DFT results

[MEAM (force field)] hcp Y (P6_3/mmc), at 4.5 GPa: cell volume per atom = 30.5 Å^3/atom; vs experimental value: Y (P63/mmc) at ambient pressure: volume = 33.01 Å³/atom (diffraction)
[DFT-LDA] CaF2 (Fm-3m), at 20 GPa: cell volume per atom = 11.0 Å^3/atom; vs experimental value: CaF2 (Fm-3m) at ambient pressure: volume = 13.59 Å³/atom (298 K, diffraction)
[DFT (PBEsol)] rock-salt ZrN, +1.5% uniaxial strain along [110]: cell volume per atom = 11.9 Å^3/atom; vs experimental value: unstrained ZrN (Fm-3m): volume = 11.99 Å³/atom (diffraction)
[vdW-DF-C09] hcp Mg: cell volume per atom = 22.5 Å^3/atom; vs experimental value: volume = 23.79 Å³/atom (diffraction)
[PBE+D3] NaInSe2 (R-3m), at 1 GPa: cell volume per atom = 23.4 Å^3/atom; vs experimental value: NaInSe2 (R-3m) at ambient pressure: volume = 23.79 Å³/atom (diffraction)
[DFT (PBEsol)] Cd2Mg2Sr (I4/mmm): cell volume per atom = 26.5 Å^3/atom
[r²SCAN+U] VCaO3 (P2_1/c): cell volume per atom = 10.8 Å^3/atom
[r²SCAN+rVV10] CsPbF3 (P1): cell volume per atom = 21.8 Å^3/atom; vs experimental value: CsPbF3 (Pm-3m): volume = 22.12 Å³/atom (diffraction)
[DFT (PBEsol)] GaAs: cell volume per atom = 23.0 Å^3/atom; vs experimental value: volume = 22.59 Å³/atom (diffraction)
[r2SCAN meta-GGA] CsLaAl4Si4 (P-3m1): cell volume per atom = 24.3 Å^3/atom
[r²SCAN+rVV10] Cs4AsI (Pmc21): cell volume per atom = 48.8 Å^3/atom
[r2SCAN meta-GGA] Be3Zr2Si (Pmmn): cell volume per atom = 14.1 Å^3/atom
[r2SCAN meta-GGA] SnCaLi2S4 (I-42m): cell volume per atom = 21.5 Å^3/atom
[r2SCAN meta-GGA] Pt5Si (I4/mcm): cell volume per atom = 14.9 Å^3/atom
[r2SCAN meta-GGA] Sn3Sb5 (P-3m1): cell volume per atom = 31.3 Å^3/atom
[SevenNet-0 (machine-learned potential)] β-quartz-type BeF2: cell volume per atom = 12.5 Å^3/atom; vs experimental value: volume = 12.43 Å³/atom (diffraction)